Simulation summary

When lithium manganese carbide (LiMnC) (space group F-43m) is calculated with r2SCAN, the maximum local moment m_max is 3.11 μB, the net magnetization is 0.00 T, the abs(P(EF)) is 0.0 % and the magnetic energy difference ΔE = E_other − EFM (lowest-energy other order) is -35 meV per magnetic atom.
We ran r2SCAN on Zr2Tl3C (space group P63/mmc) and found that its mean atomic volume is 22 Å^3/atom.
When CaPd2Al3 (space group P6/mmm) is calculated with PBE, the crystal density is 5.07 g/cm^3, the energy above the lowest-energy combination of other phases is -23 meV per atom, the energy of cohesion is 4.04 eV/atom and the electronic density of states at the Fermi level N(EF) is 0.37 per eV per atom.
When indium aluminum phosphide (InAlP₂) (space group P-4m2) (+2.4% biaxial strain in (100), no Poisson relaxation) is calculated with PBEsol, the me* is 0.13 m₀.
When Re₃Os₄Pd intermetallic (space group P-6m2) is calculated with PBE, the ΔEf is 0.0 eV/atom.
We ran PBEsol on SrPb₃ intermetallic (space group Pm-3m) and found that its mean atomic volume is 30 Å^3/atom. Measurements on SrPb3 (P4/mmm) find a volume of 30.84 Å³/atom (diffraction).
We ran HSE06 on Na2Mg(CO3)2 (space group R-3m) and found that its theoretical bandgap energy is 5.5 eV.
We ran HSE06@PBE on Mg2AsI (space group R3m) (at 2 GPa) and found that its theoretical direct band gap is 1.596 eV.